1. Sr2TaO3N [Immm]: r²SCAN first-order pressure coefficient of the electronic gap -11.7 meV/GPa, calculated dE_g/d ln V 1.72 eV, calculated derivative of the smallest direct gap with respect to ln V 1.72 eV, modulus of hydrostatic compression 147 GPa
2. C4H10CuN2O4 [C2/m]: r2SCAN+rVV10 first-order pressure coefficient of the electronic gap -0.7 meV/GPa, calculated dE_g/d ln V 0.02 eV, calculated derivative of the smallest direct gap with respect to ln V 0.02 eV, logarithmic derivative of the magnetic moment with respect to volume 0.12, modulus of hydrostatic compression 29.5 GPa
3. SrYIn [Pnma]: r²SCAN first-order pressure coefficient of the electronic gap -9.7 meV/GPa, calculated dE_g/d ln V 0.34 eV, calculated derivative of the smallest direct gap with respect to ln V 0.23 eV, modulus of hydrostatic compression 34.9 GPa
4. (H3O)Al(H5O2)F5·2H2O [Pc]: r2SCAN+rVV10 first-order pressure coefficient of the electronic gap 39.9 meV/GPa, calculated dE_g/d ln V -1.41 eV, calculated derivative of the smallest direct gap with respect to ln V -2.84 eV, modulus of hydrostatic compression 35.3 GPa
5. BaDy2NiO5 [Immm]: r2SCAN+U (remark: 4f levels left out; 4f moments left out) first-order pressure coefficient of the electronic gap -28.9 meV/GPa, calculated dE_g/d ln V 4.26 eV, calculated derivative of the smallest direct gap with respect to ln V 3.32 eV, logarithmic derivative of the magnetic moment with respect to volume 0.04, modulus of hydrostatic compression 147 GPa
6. Ba2LaCu2TaO8 [P4/mmm]: r²SCAN first-order pressure coefficient of the electronic gap 6.3 meV/GPa, calculated dE_g/d ln V -0.84 eV, calculated derivative of the smallest direct gap with respect to ln V 0.48 eV, logarithmic derivative of the magnetic moment with respect to volume 0.11, modulus of hydrostatic compression 132 GPa
7. C6H12Li2O12S2 [P-1]: r2SCAN+rVV10 first-order pressure coefficient of the electronic gap -3.5 meV/GPa, calculated dE_g/d ln V 0.10 eV, calculated derivative of the smallest direct gap with respect to ln V -0.13 eV, modulus of hydrostatic compression 26.8 GPa
8. V4O7 [P-1]: r2SCAN+U first-order pressure coefficient of the electronic gap -6.9 meV/GPa, calculated dE_g/d ln V 1.49 eV, calculated derivative of the smallest direct gap with respect to ln V 0.94 eV, logarithmic derivative of the magnetic moment with respect to volume 0.27, modulus of hydrostatic compression 216 GPa
9. CaTaSbO6 [P-31c]: r²SCAN first-order pressure coefficient of the electronic gap 15.9 meV/GPa, calculated dE_g/d ln V -1.51 eV, calculated derivative of the smallest direct gap with respect to ln V -1.55 eV, modulus of hydrostatic compression 95.0 GPa
10. C23H29O4P [P1]: r2SCAN+rVV10 first-order pressure coefficient of the electronic gap -105 meV/GPa, calculated dE_g/d ln V 1.08 eV, calculated derivative of the smallest direct gap with respect to ln V 1.01 eV, modulus of hydrostatic compression 10.3 GPa
11. HfO2 [C2/m]: r²SCAN first-order pressure coefficient of the electronic gap 27.7 meV/GPa, calculated dE_g/d ln V -5.07 eV, calculated derivative of the smallest direct gap with respect to ln V -5.18 eV, modulus of hydrostatic compression 183 GPa; vs observed: HfO2 (PbCl2 type, Pnma): bulk modulus = 340 GPa
12. CuCrF5 [C2/c]: r2SCAN+U first-order pressure coefficient of the electronic gap 33.4 meV/GPa, calculated dE_g/d ln V -2.51 eV, calculated derivative of the smallest direct gap with respect to ln V -2.51 eV, logarithmic derivative of the magnetic moment with respect to volume 0.03, modulus of hydrostatic compression 75.1 GPa
13. C8H13NO3S [P21]: r2SCAN+rVV10 first-order pressure coefficient of the electronic gap 120 meV/GPa, calculated dE_g/d ln V -1.66 eV, calculated derivative of the smallest direct gap with respect to ln V -1.96 eV, modulus of hydrostatic compression 13.8 GPa
14. ordered BeSiAs1.5P0.5 [C2]: r²SCAN first-order pressure coefficient of the electronic gap -27.1 meV/GPa, calculated dE_g/d ln V 2.38 eV, calculated derivative of the smallest direct gap with respect to ln V 2.31 eV, modulus of hydrostatic compression 87.7 GPa
15. ZnIn2Se3S [P1]: r2SCAN+rVV10 first-order pressure coefficient of the electronic gap 22.5 meV/GPa, calculated dE_g/d ln V -0.88 eV, calculated derivative of the smallest direct gap with respect to ln V -0.88 eV, modulus of hydrostatic compression 39.1 GPa
16. Sr2ZnSb2 [Cmc21]: r2SCAN+rVV10 first-order pressure coefficient of the electronic gap -42.8 meV/GPa, calculated dE_g/d ln V 1.54 eV, calculated derivative of the smallest direct gap with respect to ln V -1.44 eV, modulus of hydrostatic compression 36.0 GPa
17. CsGa2P5O16 [Pc]: r²SCAN first-order pressure coefficient of the electronic gap 93.0 meV/GPa, calculated dE_g/d ln V -5.58 eV, calculated derivative of the smallest direct gap with respect to ln V -5.58 eV, modulus of hydrostatic compression 60.0 GPa
18. MgS [P63mc]: r²SCAN first-order pressure coefficient of the electronic gap 87.5 meV/GPa, calculated dE_g/d ln V -5.24 eV, calculated derivative of the smallest direct gap with respect to ln V -5.24 eV, modulus of hydrostatic compression 59.9 GPa; vs observed: MgS (Fm-3m): bulk modulus = 78.9 GPa (powder, high-pressure equation of state)
19. MnTiO4 [I-4m2]: r2SCAN+U first-order pressure coefficient of the electronic gap 9.9 meV/GPa, calculated dE_g/d ln V -1.86 eV, calculated derivative of the smallest direct gap with respect to ln V -5.49 eV, logarithmic derivative of the magnetic moment with respect to volume 0.62, modulus of hydrostatic compression 188 GPa
20. InV4Se8 [F-43m]: r²SCAN first-order pressure coefficient of the electronic gap -56.2 meV/GPa, calculated dE_g/d ln V 3.26 eV, calculated derivative of the smallest direct gap with respect to ln V 0.72 eV, logarithmic derivative of the magnetic moment with respect to volume 0.33, modulus of hydrostatic compression 58.0 GPa
21. Sr3CaRhO6 [R-3c]: r²SCAN first-order pressure coefficient of the electronic gap -9.5 meV/GPa, calculated dE_g/d ln V 1.06 eV, calculated derivative of the smallest direct gap with respect to ln V 0.91 eV, logarithmic derivative of the magnetic moment with respect to volume 0.13, modulus of hydrostatic compression 112 GPa
22. Ca3FeAlSi3O12 [Ia-3]: r2SCAN+U first-order pressure coefficient of the electronic gap 11.2 meV/GPa, calculated dE_g/d ln V -1.82 eV, calculated derivative of the smallest direct gap with respect to ln V -1.82 eV, logarithmic derivative of the magnetic moment with respect to volume 0.00, modulus of hydrostatic compression 163 GPa
23. RbAu(SO4)2 [P-1]: r²SCAN first-order pressure coefficient of the electronic gap -7.6 meV/GPa, calculated dE_g/d ln V 0.16 eV, calculated derivative of the smallest direct gap with respect to ln V -0.09 eV, modulus of hydrostatic compression 20.5 GPa
24. C16H30N4O2S2 [P-1]: r2SCAN+rVV10 first-order pressure coefficient of the electronic gap -62.4 meV/GPa, calculated dE_g/d ln V 0.81 eV, calculated derivative of the smallest direct gap with respect to ln V 0.67 eV, modulus of hydrostatic compression 12.9 GPa
25. CuAsF5 [C2/c]: r2SCAN+rVV10 first-order pressure coefficient of the electronic gap -69.4 meV/GPa, calculated dE_g/d ln V 1.73 eV, calculated derivative of the smallest direct gap with respect to ln V 1.55 eV, logarithmic derivative of the magnetic moment with respect to volume -0.05, modulus of hydrostatic compression 24.9 GPa
26. Zn4MnSe5 [I-4]: r2SCAN+rVV10 first-order pressure coefficient of the electronic gap 58.3 meV/GPa, calculated dE_g/d ln V -3.80 eV, calculated derivative of the smallest direct gap with respect to ln V -3.80 eV, logarithmic derivative of the magnetic moment with respect to volume 0.07, modulus of hydrostatic compression 65.2 GPa
27. Rb2NaCoF6 [Immm]: r2SCAN+U first-order pressure coefficient of the electronic gap -0.6 meV/GPa, calculated dE_g/d ln V 0.03 eV, calculated derivative of the smallest direct gap with respect to ln V 0.01 eV, logarithmic derivative of the magnetic moment with respect to volume 0.01, modulus of hydrostatic compression 48.5 GPa
28. Na2Ca(SO4)2 [C2/c]: r²SCAN first-order pressure coefficient of the electronic gap 95.5 meV/GPa, calculated dE_g/d ln V -4.54 eV, calculated derivative of the smallest direct gap with respect to ln V -4.95 eV, modulus of hydrostatic compression 47.5 GPa
29. Ba2YbNbO6 [Fm-3m]: r²SCAN first-order pressure coefficient of the electronic gap 6.7 meV/GPa, calculated dE_g/d ln V -1.01 eV, calculated derivative of the smallest direct gap with respect to ln V -1.06 eV, logarithmic derivative of the magnetic moment with respect to volume 0.01, modulus of hydrostatic compression 151 GPa
30. ordered RbMg0.5Cd0.5F3 [Fm-3m]: r²SCAN first-order pressure coefficient of the electronic gap 62.0 meV/GPa, calculated dE_g/d ln V -4.41 eV, calculated derivative of the smallest direct gap with respect to ln V -4.41 eV, modulus of hydrostatic compression 71.0 GPa
31. BaTiS3 [P21/m]: r2SCAN+rVV10 first-order pressure coefficient of the electronic gap -80.2 meV/GPa, calculated dE_g/d ln V 2.63 eV, calculated derivative of the smallest direct gap with respect to ln V 1.47 eV, modulus of hydrostatic compression 32.8 GPa; vs observed: BaTiS3 (P63/mmc): bulk modulus = 55.4 GPa (powder, synchrotron XRD in a diamond anvil cell)
32. CaFeSiO5 [C2/c]: r2SCAN+U first-order pressure coefficient of the electronic gap 26.0 meV/GPa, calculated dE_g/d ln V -3.20 eV, calculated derivative of the smallest direct gap with respect to ln V -3.26 eV, logarithmic derivative of the magnetic moment with respect to volume 0.30, modulus of hydrostatic compression 123 GPa